{"formula": "weberite-type Sm3NbO7", "sg": "C222_1", "xc": "r2SCAN meta-GGA", "formation energy [eV/atom]": -3.58}
{"formula": "calcite-type indium(III) borate", "expt.": "volume = 10.36 Å³/atom (296 K, diffraction)", "xc": "GGA-PBEsol", "volume [Å³/atom]": 10.5}
{"formula": "rhombohedral TlMnScSe3", "sg": "R3m", "xc": "r2SCAN meta-GGA", "theoretical least direct gap [eV]": 1.49}
{"formula": "trigonal NaLiCdSe2", "sg": "P3m1", "xc": "r2SCAN meta-GGA", "formation energy [eV/atom]": -1.15}
{"formula": "rhombohedral BAlN2", "sg": "R-3m", "xc": "revPBE", "mean electron effective mass [m_e]": 0.44}
{"formula": "orthorhombic TaSi", "sg": "Cmcm", "xc": "r2SCAN meta-GGA", "spin polarisation of the current, negative for the minority spin [%]": 0.0, "lowest plasma frequency of any direction [eV]": 4.93, "highest plasma frequency of any direction [eV]": 7.19, "resistivity times mean free path [10⁻¹⁶ Ω m²]": 9.7, "resistivity times mean free path, along the best axis [10⁻¹⁶ Ω m²]": 6.2, "resistivity times mean free path, along the worst axis [10⁻¹⁶ Ω m²]": 14.3}
{"formula": "tetragonal ordered Sc0.5Al0.5N", "sg": "P-4m2", "case": "ε_biax = -1% in the (001) plane", "xc": "DFT-LDA", "energy relative to the unstrained cell [meV/atom]": 1.467, "mean in-plane stress, positive in tension [GPa]": -2.003}
{"formula": "B2 PdAl", "expt.": "density = 7.812 g/cm³ (cubic, phase stable above 1128 K, X-ray)", "xc": "r2SCAN+rVV10", "density [g/cm³]": 7.86, "energy above competing phases [meV/atom]": 34, "cohesive energy [eV/atom]": 4.98, "states at Fermi level [per eV per atom]": 0.30}
{"formula": "orthorhombic NbWAl6", "sg": "Cmmm", "xc": "PET-OMat-S (machine-learned potential)", "remark": "without LO-TO splitting", "highest zone-center phonon frequency [cm-1]": 404}
{"formula": "antifluorite dilithium telluride", "case": "at a pressure of 4.5 GPa", "xc": "mBJ", "theoretical band gap [eV]": 3.06}
{"formula": "cubic TiVRu2", "sg": "Fm-3m", "xc": "LAK", "volume [Å³/atom]": 14.4}
{"formula": "zinc blende aluminum monophosphide", "case": "[110]–[001] shear strain: +2.4%", "expt.": "unstrained AlP (F-43m): Debye temperature = 687 K (300 K)", "xc": "GGA-PBEsol", "longitudinal speed of sound in a polycrystal [km/s]": 7.929, "transverse speed of sound in a polycrystal [km/s]": 4.422, "elastic Debye temperature [K]": 536.1}
{"formula": "hexagonal NaSnAs", "sg": "P6_3mc", "xc": "PBEsol, Reuss's bound at 300 K", "Reuss bulk modulus at 300 K by PBEsol [GPa]": 26}
{"formula": "rhombohedral KTi4CO4", "sg": "R-3m", "xc": "r2SCAN meta-GGA", "largest atomic moment [μB]": 0.80, "magnetisation [T]": 0.00, "size of the spin polarisation at Fermi level [%]": 0.0, "lead of parallel spins over the best other order [meV per magnetic atom]": -5}
{"formula": "orthorhombic HfW2Ta3N6", "sg": "Pmm2", "xc": "MACE-MPA-0 (machine-learned potential)", "lowest optical phonon at the zone centre (negative if imaginary) [cm⁻¹]": -75.66}
{"formula": "rhombohedral ScZrCN", "sg": "R3m", "xc": "r2SCAN meta-GGA", "net magnetic moment [μB/atom]": 0.00}
{"formula": "orthorhombic FrNa2", "sg": "Imma", "xc": "r2SCAN meta-GGA", "net magnetic moment [μB/atom]": 0.00}
{"formula": "hexagonal tungsten monocarbide", "sg": "P-6m2", "expt.": "a = 2.91 Å (hP2), density = 15.5 g/cm³ (ceramic, typical value)", "xc": "GGA-PBEsol", "lattice constant a [Å]": 2.898, "lattice constant c [Å]": 2.827, "density [g/cm³]": 15.81, "mean distance to the nearest neighbour [Å]": 2.191}
{"formula": "SrNa", "sg": "Pm-3m", "xc": "PBE+SOC", "density of states within about 0.2 eV of the Fermi level [states/eV per atom]": 0.702, "mean Fermi velocity [10⁵ m/s]": 6.587}
{"formula": "rhombohedral HoTm3O6", "sg": "R-3", "xc": "GGA-PBE", "remark": "4f moments left out", "net magnetic moment [μB/atom]": 0.00}
{"formula": "tetragonal silver tantalate", "sg": "I4/mcm", "expt.": "AgTaO3 (perovskite type): density = 9.244 g/cm³ (X-ray cell volume)", "xc": "r2SCAN meta-GGA", "density [g/cm³]": 9.21, "energy above competing phases [meV/atom]": 3, "cohesive energy [eV/atom]": 6.10}
{"formula": "CaMgCd", "sg": "Imma", "xc": "r2SCAN, from the optical spectrum", "plasma energy of the free electrons [eV]": 5.43}
{"formula": "orthorhombic LuTeI", "sg": "Pmmn", "xc": "r2SCAN meta-GGA", "mean electron effective mass [m_e]": 0.55}
{"formula": "1T-palladium disulfide", "xc": "r2SCAN+rVV10", "exfoliation energy [meV/Å²]": 23.0}